Calculated properties

crystal & symmetry & system & lab value & theory & remark & result \\
\hline
In$_{5}$GaCl$_{8}$ & #216 & - & - & r²SCAN+rVV10 & - & effective mass of electrons 1.60 mₑ \\
Ba5H4S2 & R-3m & - & - & r²SCAN+rVV10 & - & principal EFG component V$_{zz}$ at the S site -0.26 ×10²¹ V/m²; S-site field-gradient asymmetry parameter 0.00; S NQCC (absolute value) 0.437 MHz; highest NQR transition frequency for S 0.218 MHz \\
Ru2RhCo3 & P3m1 & - & - & PBEsol & - & bulk modulus B 271 GPa \\
SrCN$_{2}$ (01-12) [R-3m] grown on MgSc$_{2}$S$_{4}$ (110) [Fd-3m] & - & - & - & r²SCAN+rVV10 & - & separation work 0.781 J m⁻²; minimum interfacial distance 2.19 Å; dipole potential step across the interface -0.851 eV \\
tetragonal YC2 & I4/mmm & -2% uniaxial strain along [110] & unstrained YC2 (I4/mmm): volume 13.95 Å³/atom (diffraction) & LDA & - & volume per atom 12.8 Å3/atom \\
crocoite (PbCrO$_{4}$) & - & - & - & r2SCAN & - & orientation-averaged shear modulus G 22.0 GPa; tensile modulus (isotropic) 57.4 GPa; ν (polycrystalline) 0.305; C12 20.8 GPa; C13 31.5 GPa; C33 73.6 GPa \\
hcp Ag & - & - & volume 17.81 Å³/atom (diffraction) & SCC-DFTB (tight binding) & - & volume per atom 19.3 Å3/atom \\
La2IrPt & Amm2 & - & - & r2SCAN & - & average QTAIM atomic volume of La 21.4 Å³; average QTAIM atomic volume of Ir 28.0 Å³; average QTAIM atomic volume of Pt 27.5 Å³ \\
alpha-CuAlCl$_{4}$ & - & Al on the Cu site ($\mathrm{Al_{Cu}}$), in the growth limit that most favours this defect & - & r²SCAN with HSE06 band edges & further charges may be stable & formation energy for E$_{F}$ in the middle of the band gap 4.51 eV \\
TiTeSe$_{4}$ & #74 & - & - & r²SCAN+rVV10 & - & distance to the convex hull 25 meV per atom; crystal binding energy relative to isolated atoms 3.67 eV per atom; D$_{calc}$ 5.28 g/cm3; energy of formation including the spin-orbit interaction -0.627 eV per atom \\
crystalline Nb$_{3}$WC$_{4}$/amorphous HfO$_{2}$, with 4.5 interfacial O atoms per nm² & - & - & - & r2SCAN & a learned potential made the glass & work function Φ of the detached electrode 5.371 eV \\
RbRa$_{2}$Ni$_{2}$F$_{9}$ & #160 & - & - & r²SCAN+U & - & average Rb vibrational frequency ω$_{av}$ 92 cm⁻¹; average Ra vibrational frequency ω$_{av}$ 79 cm⁻¹; average Ni vibrational frequency ω$_{av}$ 233 cm⁻¹; average F vibrational frequency ω$_{av}$ 253 cm⁻¹ \\
Rb3PrTb2Te6 & C2/m & - & - & r²SCAN+rVV10 & 4f levels left out & distance to the convex hull 2 meV per atom; D$_{calc}$ 5.43 g/cm3; energy of formation including the spin-orbit interaction -1.646 eV per atom \\
a-Sn$_{0.39}$In$_{0.38}$Hf$_{0.23}$O$_{1.81}$ & - & - & - & r²SCAN with HSE06's shift & a learned potential made the glass & refractive index at 633 nm 2.073 \\
CdZnSn$_{2}$Sb$_{4}$ & #7 & - & - & r²SCAN+rVV10 & - & D$_{calc}$ 5.73 g/cm3; E$_{hull}$ (compound itself excluded from the hull) 16 meV per atom; crystal binding energy relative to isolated atoms 2.69 eV per atom \\
Ca3AlN & Pm-3m & - & - & r2SCAN & - & Im ε$_{inter}$ at ħω = 0.5 eV 15; Im ε$_{inter}$ at ħω = 0.75 eV 6.7; Im ε$_{inter}$ at ħω = 1 eV 4.9; Im ε$_{inter}$ at ħω = 1.25 eV 4.3; Im ε$_{inter}$ at ħω = 1.5 eV 6.0; Im ε$_{inter}$ at ħω = 2 eV 5.3 \\